Computed values

| crystal | space group | functional | remark | formation energy [eV/atom] | observed |
|---|---|---|---|---|---|
| TaPdCuIn | F-43m | DFT-LDA | - | -0.11 | - |
| rock-salt strontium oxide | Fm-3m | DFT (r2SCAN) | - | -2.98 | formation enthalpy = -589.1 kJ/mol (298 K) |
| Sr3ZnIn3 | C2/m | DFT (r2SCAN) | - | -0.49 | - |
| Fe3TiSb2(PO4)6 | P1 | r²SCAN+U | - | -2.26 | - |
| CdI2-type tin diselenide | - | PET-OMat-S (machine-learned potential) | doubtful: it includes the strain energy of another functional's geometry | -0.33 | formation enthalpy = -121.34 kJ/mol, or -0.41919 eV/atom |
| YSc3Zn8 | P3m1 | DFT (r2SCAN) | - | -0.38 | - |
| MgCd2S3 | Cmc2_1 | DFT (r2SCAN) | - | -1.09 | - |
| L10 iron palladium | P4/mmm | DFT (r2SCAN) | - | -0.12 | - |
| MgCuBi | P63mc | DFT (r2SCAN) | - | -0.07 | - |
| CaYRh2 | P4/mmm | DFT (r2SCAN) | - | -0.60 | - |
| Fr2Ga2As2O7 | Imm2 | DFT (r2SCAN) | - | -1.82 | - |
| Ba4Sb2SiS11 | Cmc2_1 | r²SCAN+rVV10 | - | -1.44 | - |
| ReO3-type CaHfF6 | - | TM | - | -3.91 | - |
| Y2Ir3Cu | R-3m | OFR2 | doubtful: it includes the strain energy of another functional's geometry | -0.70 | - |
| Cd3Ga2 | P-3m1 | DFT (r2SCAN) | - | 0.13 | - |
| Ca2CrO4Cl | Pbcm | r²SCAN+U | - | -2.71 | - |
| Ti8CuBi2 | C2/m | DFT (r2SCAN) | - | -0.11 | - |
| HgPb2Sn3Te6 | C2/m | DFT (PBEsol) | - | -0.27 | - |
| LiCr3O(PO4)3 | P2_1/m | hybrid DFT (HSE06) | - | -2.29 | - |
| LaScPd2Sn2 | P-3m1 | DFT (r2SCAN) | - | -0.96 | - |
| GaTaO4 | Pnc2 | DFT (r2SCAN) | - | -2.66 | - |
| MoPd4 | R-3m | MACE-MPA-0 (machine-learned potential) | - | -0.04 | - |
| Ba4Mn3PuO12 | C2/m | r²SCAN+U | - | -2.77 | - |
| GdScS3 | Pnma | DFT (r2SCAN) | - | -2.29 | - |
| Cs2AgNp3S8 | P1 | r²SCAN+rVV10 | - | -1.50 | - |
| Fe2Pd3Ag | P4/mmm | DFT (r2SCAN) | - | -0.11 | - |
| SrCaTa2N2O4 | Pm | LAK | doubtful: it includes the strain energy of another functional's geometry | -2.71 | - |
| ScZn2 | P6/mmm | RPA@r²SCAN | - | -0.35 | - |
| B2 ZrPd | - | DFT (r2SCAN) | - | -0.58 | ZrPd (Cm): formation enthalpy = -122.6 kJ/mol (high-temperature mixing calorimetry at 1400 K) |
| Ti2NiAl3 | P6_3/mmc | DFT (r2SCAN) | - | -0.54 | - |
| Ba3Ta2Se8 | P2 | r²SCAN+rVV10 | - | -1.61 | - |
| CsMg2In2Cl7 | R32 | r²SCAN+rVV10 | - | -1.75 | - |